La3Sb5Ti (P63/mcm, no. 193) by r²SCAN+rVV10 -> isochoric heat capacity (50 K) 103.5 J/(mol K), isochoric heat capacity (100 K) 177.3 J/(mol K), isochoric heat capacity (200 K) 210.6 J/(mol K), isochoric heat capacity (298 K) 217.8 J/(mol K), isochoric heat capacity (600 K) 223.2 J/(mol K), isochoric heat capacity (1000 K) 224.1 J/(mol K) [experimental value: heat capacity 224 J/(mol K) (single crystal, 300 K, relaxation calorimetry)]
amorphous La49Ti23Zr16Hf12 oxide by r²SCAN+rVV10 (remark: a learned potential made the glass) -> vibrational entropy at 300 K 2.66 k_B per atom, zero-point energy 61.2 meV/atom
Sc2Mo (P4/nmm) by r2SCAN -> energy above hull 45 meV/atom, cohesive energy 4.52 eV/atom, states at Fermi level 0.76 per eV per atom, unenhanced Sommerfeld coefficient 5.37 mJ/(mol K²), density 4.82 g/cm³
AlBa2Pd4Sn (P-3m1, no. 164) by r2SCAN -> energy above hull 68 meV/atom, cohesive energy 4.13 eV/atom, states at Fermi level 0.54 per eV per atom, unenhanced Sommerfeld coefficient 10.24 mJ/(mol K²), density 7.01 g/cm³, formation energy with spin-orbit coupling -0.716 eV/atom
YSc2Cu (Pnma) by r2SCAN -> energy above hull 48 meV/atom, cohesive energy 4.12 eV/atom, states at Fermi level 0.62 per eV per atom, unenhanced Sommerfeld coefficient 5.84 mJ/(mol K²), density 4.31 g/cm³
Pd3Sr3Zn (Cmcm, no. 63) by r2SCAN -> energy above hull 0.0 meV/atom, cohesive energy 3.34 eV/atom, states at Fermi level 0.42 per eV per atom, unenhanced Sommerfeld coefficient 6.93 mJ/(mol K²), density 6.13 g/cm³
La5Sn2O12 (C2/m) by r2SCAN -> isochoric heat capacity (50 K) 76 J/(mol K), isochoric heat capacity (100 K) 188 J/(mol K), isochoric heat capacity (200 K) 334 J/(mol K), isochoric heat capacity (298 K) 397 J/(mol K), isochoric heat capacity (600 K) 452 J/(mol K), isochoric heat capacity (1000 K) 466 J/(mol K)
Ag4Ga3InSr2 (P-4m2, no. 115) by r2SCAN -> energy above hull 45 meV/atom, cohesive energy 2.92 eV/atom, states at Fermi level 0.44 per eV per atom, unenhanced Sommerfeld coefficient 10.4 mJ/(mol K²), density 6.82 g/cm³
Se3Sn2 (R-3m, no. 166) by r²SCAN+rVV10 -> energy above hull 27 meV/atom, cohesive energy 3.44 eV/atom, states at Fermi level 0.30 per eV per atom, unenhanced Sommerfeld coefficient 3.50 mJ/(mol K²), density 6.06 g/cm³, formation energy with spin-orbit coupling -0.424 eV/atom
CdZn2O3 (Cc) by r2SCAN -> isochoric heat capacity (50 K) 30.6 J/(mol K), isochoric heat capacity (100 K) 60.0 J/(mol K), isochoric heat capacity (200 K) 101.4 J/(mol K), isochoric heat capacity (298 K) 122.4 J/(mol K), isochoric heat capacity (600 K) 141.6 J/(mol K), isochoric heat capacity (1000 K) 147.0 J/(mol K)
γ′-Fe3NPd by r2SCAN -> energy above hull 0.0 meV/atom, cohesive energy 4.73 eV/atom, states at Fermi level 0.66 per eV per atom, unenhanced Sommerfeld coefficient 7.75 mJ/(mol K²), density 8.41 g/cm³
Co3Rh (P-6m2, no. 187) by PBEsol+DMFT -> electronic heat capacity coefficient γ 56.92 mJ/(mol K²)